compound  space group  case  method  computed band gap [eV]  expt.
PtSnSe  P213  -  HSE06 with spin-orbit coupling  0.8  -
monoclinic PbCu$_{2}$O$_{2}$  #15  at the r²SCAN equilibrium geometry  r²SCAN0  2.5  band gap 1.7 eV (powder, optical measurement)
trigonal HfSn$_{4}$Se$_{10}$  #164  +1% biaxial strain parallel to (0001), zero out-of-plane strain  r²SCAN+D3(BJ)  0.8  -
Sr$_{3}$Fe$_{3}$Nb$_{0.4}$Sb$_{0.6}$Si$_{2}$O$_{14}$  #150  randomly mixed alloy  HSE06  4.1  -
tetragonal LaCu$_{2}$Zn$_{2}$  #139  under biaxial strain of +2% in the (110) plane  AM05  0.0  -
monoclinic Hf$_{5}$ZrN$_{5}$  #12  -  r²SCANh  0.0  -
tetragonal Ba$_{6}$SiGeO$_{2}$  #121  +3% axial strain along [110] at fixed cross-section  mBEEF  0.4  -
(11$\bar{2}$0) rhombohedral In$_{2}$Ga$_{3}$PSb$_{4}$ surface  #160  4.3 Å thick film  HSE12s+SOC  1.7  -
orthorhombic Ca$_{2}$Cu$_{2}$Ge$_{3}$  #63  -  r2SCAN  0.0  -
Zr4NiPt3Ge4  Pm  -1.5% uniaxial strain along [010]  PBEsol  0.0  -
trigonal Rb$_{2}$PtC$_{6}$N$_{6}$  #162  -  HSE06  7.3  -
monoclinic Sr$_{2}$LaOsO$_{6}$  #14  -  r2SCAN  1.1  -
double perovskite Sr$_{2}$YSbO$_{6}$  -  -  HSE06  5.8  -
tetragonal LaCu$_{2}$GaSi  #107  -  r2SCAN  0.0  -
trigonal Ge$_{3}$SiO$_{8}$  #152  -  DD-r²SCANH with spin-orbit coupling  8.1  -
trigonal K$_{2}$Mg$_{2}$Si$_{2}$O$_{7}$  #162  -  r2SCAN  6.1  -